First-principles data

triclinic AuGaSn (P-1, #2)
functional: r2SCAN
interband ε2 (3 eV): 16
interband ε2 (5 eV): 4.1

tetragonal Ba2SrZn (P4/mmm, #123)
functional: r2SCAN
magnetic moment: 0.14 μB per atom

triclinic Cs2BaO2 (P-1, #2)
functional: r2SCAN
density: 4.839 g/cm³
mean distance to the nearest neighbour: 2.662 Å
lattice constant a: 7.718 Å
lattice constant b: 8.314 Å
lattice constant c: 10.46 Å
mean distance from the Ba site to its 3 nearest neighbours: 2.560 Å

Ga0.5Al1.5O3 (R-3c), random alloy
functional: HSE06
calculated band gap with spin-orbit coupling: 6.81 eV
calculated least direct gap: 6.87 eV
calculated gap bowing: 2.66 eV
lab value: Ga0.5Al1.5O3 (alloy, R-3c): band gap 7.88 eV (film, XPS energy-loss onset)

CsKAgBr3 (P21/m)
functional: r2SCAN+rVV10
energy above hull: 39 meV/atom
cohesive energy: 3.01 eV/atom
density: 3.91 g/cm³

CaMg2Sb2(0001) with a Mo2GaC(0001) overlayer
functional: r2SCAN+rVV10 with HSE06 band edges
remark: this method failed a lab check: a barrier's change between two metals on one substrate
electron barrier: 0.20 eV
hole barrier: 0.97 eV

Ba2InAl4Ge3 (P-4m2)
functional: r2SCAN
formation energy: -0.34 eV per atom

orthorhombic Ba4Nd2Cd3Se10 (Cmc21, #36)
functional: r2SCAN+rVV10 shifted to the HSE06 gap
remark: 4f levels left out
calculated onset above band gap: 0.28 eV
onset of direct absorption at 10 per μm: 3.20 eV
direct absorption at 589 nm: 0.00 per μm
efficiency of an ideal solar cell 0.5 μm thick by direct absorption: 11.2 %

LaCoSeO6 (P312)
functional: HSE06
calculated least direct gap: 4.31 eV
calculated band gap with spin-orbit coupling: 4.28 eV

tetragonal Hf3Co2Cu (P4/mmm, #123)
functional: r2SCAN
volume: 16.2 Å³ per atom

CaCuSF (P4/nmm), temperature: 300, bands: hse06, carriers: electrons, doping: 19
functional: strained cells' levels (r2SCAN, without spin-orbit coupling)
electrons' deformation potential: 4.1 eV

monoclinic RbNaHgI4 (P21/m, #11)
functional: r2SCAN+rVV10
mean Bader charge (Rb): 0.84 e
mean Bader charge (Na): 0.88 e
mean Bader charge (Hg): 0.41 e
mean Bader charge (I): -0.53 e

AgTa(AsO4)2 (P-3m1)
functional: r2SCAN
nearest neighbours (As–O): 1.62 Å
nearest neighbours (Ta–O): 1.96 Å
nearest neighbours (Ag–O): 2.65 Å

orthorhombic Ba3In2Ge3 (Cmcm, #63)
functional: r2SCAN
plasma frequency: 1.23 eV
rms Fermi velocity: 3.21 ×10⁵ m/s
resistivity times mean free path: 111 ×10⁻¹⁶ Ω m²
lowest plasma frequency: 1.10 eV
highest plasma frequency: 1.41 eV
resistivity times mean free path along best axis: 84.0 ×10⁻¹⁶ Ω m²

orthorhombic CsRb2PuCl5 (Immm, #71)
functional: r2SCAN+U
volume: 37.8 Å³ per atom

monoclinic Ca4TeSe3 (P2/c, #13)
functional: r2SCAN and r2SCAN+rVV10
static dielectric constant: 11.3